monoclinic ZnGa5ZrN7 (zinc gallium zirconium nitride) in P2_1, (203) surface plane
functional: DFT (r2SCAN)
surface energy: 1.76 J/m2

TlPd2Se3 in P-3m1
functional: DFT (r2SCAN)
highest polar longitudinal frequency: 240 cm-1

HfZr2Ga in P4/mmm
functional: DFT (r2SCAN)
interband ε2 (3 eV): 15
interband ε2 (5 eV): 7.8

triclinic C22H30NiS4 in P-1
functional: hybrid DFT (HSE06)
theoretical band gap: 3.03 eV

monoclinic NiO4Te in P2_1/c
functional: r2SCAN+U and HSE06
electronic permittivity: 4.30
ionic permittivity: 7.06
refractive index: 2.07
birefringence: 0.090
reflectance below the gap: 0.122
electronic polarisability: 8.26 Å³ per formula unit

rhombohedral PbS2Te2Zn3 in R3m
functional: PET-OMat-S (machine-learned potential)
lowest optical phonon at the zone centre (negative if imaginary): 10.32 cm⁻¹

tetragonal Sr-Au-Zn compound SrAuZn3 in I4mm
functional: DFT-PBEsol
volume: 20.1 Å³/atom

orthorhombic ordered Mg0.5Cd0.5Se in Pmn2_1
functional: r2SCAN+rVV10
energy above hull: 80 meV/atom
cohesive energy: 3.16 eV/atom
density: 4.87 g/cm³

orthorhombic Ta3FeB7 (tantalum iron boride) in Cmcm
functional: DFT (r2SCAN)
elastic constant (C44): 211 GPa
elastic constant (C55): 226 GPa
elastic constant (C66): 209 GPa

orthorhombic LaRuF7 (lanthanum ruthenium fluoride) in P2_12_12_1
functional: r2SCAN+rVV10
volume: 12.1 Å³/atom

trigonal ordered Mg0.25Cd0.75S0.75Se0.25 in P3m1
functional: DFT-PBEsol
volume: 25.0 Å³/atom

monoclinic Na2Rh2TiO6 (sodium rhodium titanium oxide) in C2/m
functional: r2SCAN shifted to the HSE06 gap
refractive index at 589 nm (perpendicular to the ab plane): 2.01
refractive index at 589 nm (along b): 2.45
refractive index at 589 nm (along a): 2.49

tetragonal Ta-Cu-Al compound TaCuAl4 in P4/mmm
functional: DFT (r2SCAN)
phonon-limited resistivity at 300 K: 22.4 μΩ cm

ordered Hf0.5Zr0.5O2 in Pc, nearest-neighbor Al_Zr–Ti_Hf pair, an ordered alloy
functional: PBE0
remark: the host may rearrange around Al_Zr–Ti_Hf(+2); the host may rearrange around Al_Zr(+1)
binding energy (positive if they attract) (Al_Zr(+1) + Ti_Hf(+1) → Al_Zr–Ti_Hf(+2)): 0.14 eV

In2Bi in I4/mmm
functional: r2SCAN+rVV10
interband ε2 (0.5 eV): 67
interband ε2 (0.75 eV): 66
interband ε2 (1 eV): 55
interband ε2 (1.25 eV): 44
interband ε2 (1.5 eV): 28
interband ε2 (2 eV): 22

monoclinic AcIO5 in C2/c
functional: r2SCAN shifted to the HSE06 gap
refractive index at 589 nm (along b): 1.90
refractive index at 589 nm (at 4° from c): 1.94
refractive index at 589 nm (nearly perpendicular to the bc plane): 1.94

trigonal CMgO3 in P321
functional: DFT (r2SCAN)
refractive indices for light polarised (across c): 1.685
refractive indices for light polarised (along c): 1.508
observed: CMgO3 (magnesite, R-3c): refractive index = 1.717 (single crystal, at 589 nm, in the basal plane), refractive index = 1.515 (single crystal, at 589 nm, along c)

2H-S2Ta
functional: r2SCAN+D4
volume: 19.8 Å³/atom
observed: volume = 19.18 Å³/atom (diffraction)

1L bismuth telluride/ruthenium (0001) interface
functional: r2SCAN+rVV10
remark: the sheet didn't stay whole
unrelaxed work of separation: 2.43 J/m²
spacing: 2.29 Å
work function of the contact: 5.21 eV
change of vacuum level on adding the sheet: -0.639 eV

BaAuZn3 in I4mm
functional: r2SCAN+rVV10
volume: 21.7 Å³/atom

monoclinic Hf3N2O3 in Cm
functional: DFT (r2SCAN)
bulk modulus: 195 GPa

orthorhombic BaIn2O4 (barium indium oxide) in Pnma, at 600 K
functional: DFT (r2SCAN)
median speed (heat carriers along the worst direction): 2.1 km/s
median lifetime (heat carriers along the worst direction): 7.4 ps

monoclinic Bi2F2O9Rb2Se3 in Cm
functional: DFT (r2SCAN)
elastic constant (C44): 29.8 GPa
elastic constant (C55): 17.7 GPa
elastic constant (C66): 8.8 GPa
elastic constant (C15): -2.7 GPa
elastic constant (C25): 1.1 GPa
elastic constant (C35): 10.4 GPa

orthorhombic ordered Sn0.25Ge0.75 in Pmn2_1
functional: DFT-PBEsol
volume: 25.6 Å³/atom

ZnIn2Te2S2 in P1
functional: HSE06 with spin–orbit coupling
undoped conductivity over relaxation time (best conducting, 900 K): 0.00016 ×10¹⁸ per Ω m s
undoped conductivity over relaxation time (second, 900 K): 9.3e-05 ×10¹⁸ per Ω m s
undoped conductivity over relaxation time (third, 900 K): 7e-05 ×10¹⁸ per Ω m s

rhombohedral Pd3InSb8 (palladium indium antimonide) in R-3
functional: r2SCAN+rVV10
elastic constant (C11): 125 GPa
elastic constant (C12): 62.9 GPa
elastic constant (C13): 65.2 GPa
elastic constant (C33): 129 GPa
elastic constant (C44): 37.5 GPa
elastic constant (C14): 11.6 GPa

Pb4Se3Te in Cmmm, neutral Pb interstitial, 32-atom cell
functional: DFT (r2SCAN)
theoretical widest gap near the Fermi level: 0.229 eV
theoretical gap between filled and empty levels: 0.000 eV

diamond-cubic Ge, nearest-neighbor Al_Ge–Bi_Ge pair
functional: DFT (r2SCAN)
binding energy (positive if they attract) (Al_Ge(-1) + Bi_Ge(+1) → Al_Ge–Bi_Ge(0)): 0.38 eV

monoclinic In3ZrS6 (indium zirconium sulfide) in P2_1/m
functional: DFT (r2SCAN)
electrons per atom (filled shells, In 5s): 1.0
band centre from the Fermi level (filled shells, In 5s): -5.97 eV
electrons per atom (filled shells, In 5p): 1.5
electrons per atom (filled shells, Zr 4d): 2.6
electrons per atom (filled shells, S 3p): 4.6
band centre from the Fermi level (filled shells, S 3p): -2.43 eV

Hf2S2SeTe in Pm
functional: r2SCAN+rVV10
mean distance from the Hf site to its first shell of neighbours: 2.635 Å

TbInSiO5 in P21/c
functional: DFT (r2SCAN)
remark: 4f levels left out
theoretical least direct gap: 3.75 eV

MgAl2S4 in Fd-3m
functional: Boltzmann equation in r2SCAN
share of the lattice thermal conductivity that is tunnelling between modes at 300 K by the Boltzmann equation in r2SCAN: 6.00 %
ratio of the best direction's lattice thermal conductivity to the worst's at 300 K by the Boltzmann equation in r2SCAN: 1.00
lattice thermal conductivity in its worst direction at 300 K by the Boltzmann equation in r2SCAN: 10.59 W/(m K)
mean width of the phonons, as a share of their frequency, at 300 K by the Boltzmann equation in r2SCAN: 1.40 %
mean lattice thermal conductivity in r2SCAN at 300 K: 10.6 W/(m K)